monoclinic Hg2K2STe2 in C2/m by HSE06 -> computed band gap 1.29 eV
YbAg in Pm-3m by r²SCAN -> highest mode slope 3.8 cm-1/GPa, highest mode Gruneisen parameter 1.90, least Gruneisen parameter of modes from 50 cm-1 1.9, bulk modulus 53 GPa
Li6FeH8 in Fm-3m by r²SCAN -> formation energy -0.40 eV/atom
rhombohedral Fe3Ir in R-3m by HSE06 -> magnetic moment 2.45 μB/atom
W2C in Pbcn by r²SCAN -> shear modulus 176 GPa, Young's modulus 454 GPa, Poisson ratio 0.29, density 16.9 g/cm³, hydrostatic bulk modulus 352 GPa, universal anisotropy index 0.19 [lab value: W2C (P-31m): Poisson's ratio = 0.286 (polycrystal); W2C (hexagonal close-packed, P63/mmc): density = 17.2 g/cm³ (given as specific gravity); W2C (phase not stated): Young's modulus = 422 GPa]
tetragonal AlO4V in I-4 by r²SCAN shifted to the HSE06 gap -> refractive index at long wavelengths 1.63, electronic permittivity 2.66, refractive index at 589 nm 1.67, birefringence at long wavelengths 0.001, birefringence at 589 nm 0.002, Abbe number 23
hexagonal CeHSe in P6_3/mmc by PBEsol (remark: without LO-TO splitting) -> highest zone-center phonon 1058 cm-1
Al2C3Ti5 MAX phase, evaluated at temperature T = 600 K by r²SCAN -> median speed (heat carriers along the worst direction) 2.4 km/s, median lifetime (heat carriers along the worst direction) 5.9 ps
I41/amd YVO4(100) on R-3m KYS2(0001) by r²SCAN+rVV10 -> work of separation 0.302 J/m², shortest distance across 2.73 Å, interface dipole 2.55 eV
tetragonal CeO2Sb2UZn2 in P4mm by r²SCAN -> sizes of spin moments (with spin-orbit coupling, Ce) 0.98 μB, sizes of spin moments (with spin-orbit coupling, U) 2.08 μB, net spin moment (with spin-orbit coupling) 3.84 μB per formula unit
tetragonal AgIn2Pt2 in P4/mbm by r²SCAN -> mean Bader charge (Pt) -0.91 e, mean Bader charge (Ag) 0.08 e, mean Bader charge (In) 0.87 e
orthorhombic ClIn in Cmcm by r²SCAN+rVV10 -> electron mass within layers 0.37 m_e, electron density of states mass 0.64 m_e, effective density of conduction states at 300 K 1.3e+19 per cm³, distance to the next conduction band 1.11 eV, hole mass 0.36 m_e, hole mass within layers 0.26 m_e
monoclinic Ba2CaIn2P4 in C2/m, evaluated at temperature T = 300 K by r²SCAN+rVV10 -> lattice thermal conductivity 2.3 W/(m K), isotopically pure lattice thermal conductivity 2.3 W/(m K), lattice thermal conductivity in 100 nm grains 1.7 W/(m K), lattice thermal diffusivity 1.6 mm²/s, isochoric heat capacity 1.45 MJ/(m³ K), heat capacity weighted anharmonic linewidth percent of frequency 2.3
rhombohedral Ac3K4O8Pu in R-3m by r²SCAN -> volume 19.4 Å³/atom
HfZrNb2Sn2 in I4mm by r²SCAN -> shear modulus 44.2 GPa, Young's modulus 119 GPa, Poisson ratio 0.35, density 9.11 g/cm³, hydrostatic bulk modulus 132 GPa, universal anisotropy index 5.2
a-Hf23.6Al6.3La5.3O64.7 by r²SCAN+rVV10 (remark: a learned potential made the glass; this method failed its lab check; its conductivities tend to be low) -> Allen-Feldman thermal conductivity (100 K) 0.392 W/(m K), Allen-Feldman thermal conductivity (150 K) 0.542 W/(m K), Allen-Feldman thermal conductivity (200 K) 0.659 W/(m K), Allen-Feldman thermal conductivity (250 K) 0.744 W/(m K), Allen-Feldman thermal conductivity (400 K) 0.883 W/(m K), Allen-Feldman thermal conductivity (500 K) 0.926 W/(m K)